First-principles data

r2SCAN, of the electrons alone, at long wavelengths run on F6 Sn1 Zr1 (P2/c) finished: birefringence = 0.082, real part of the refractive index = 1.757
PBEsol run on hexagonal CdTe, pressure: 1.5 GPa finished: elastic constant C33 = 78.39 GPa, elastic constant C44 = 10.69 GPa, Poisson's ratio (Voigt–Reuss–Hill average) = 0.378, isotropic aggregate V_P = 3.303 km s⁻¹, polycrystalline shear wave velocity = 1.464 km s⁻¹, Debye temperature from elastic wave velocities = 153.1 K; vs observed: CdTe (F-43m) at ambient pressure: Poisson's ratio 0.4, Debye temperature 164 K (from elastic constants); CdTe (zincblende, F-43m) at ambient pressure: longitudinal speed of sound 3.4 km/s (300 K), transverse speed of sound 1.7 km/s (300 K)
PBEsol run on cubic SrF2, (110) plane strained biaxially by -0.75% finished: mean atomic volume = 16 Å³/atom; vs observed: unstrained SrF2 (Fm-3m): volume 16.26 Å³/atom (diffraction)
r2SCAN run on Ga3AsS3 (Pmn21) finished: magnetic moment = 0.0 Bohr magnetons per atom
r2SCAN run on NaCaYF6 (P3) finished: magnetic moment = 0.0 Bohr magnetons per atom
PBEsol run on Hf2 Pd1 (I4/mmm) finished: mean atomic volume = 19 Å³/atom; vs observed: volume 19.48 Å³/atom (diffraction)
HSE06 run on AlBNAs (R3m), at 4 GPa finished: calculated band gap = 0.9 eV
r2SCAN run on Ca1 Cr1 N1 (P4_2/mmc) finished: mass density = 3.59 g/cc, E_hull (compound itself excluded from the hull) = 187 meV per atom, cohesive energy = 4.11 eV per atom, total DOS at the Fermi energy = 0.35 per eV per atom
r2SCAN run on O11 Sc8 (P-1) finished: magnetic moment = 0.0 Bohr magnetons per atom
PBE run on half-Heusler TiPtSn (F-43m), (001) plane strained biaxially by +1.5% finished: energy relative to the unstrained structure = 4.700 meV per atom, direction-averaged in-plane stress σ_ip (positive for tension) = 2.752 GPa
PET-MAD-S 1.6 (machine-learned potential) run on Cu2 Ga1 (I4/mmm) finished: formation enthalpy = -0.1 eV per atom
r2SCAN+rVV10 run on BaFeON (Cmcm) finished: energy change from FM to the most stable non-FM ordering = -703 meV per magnetic atom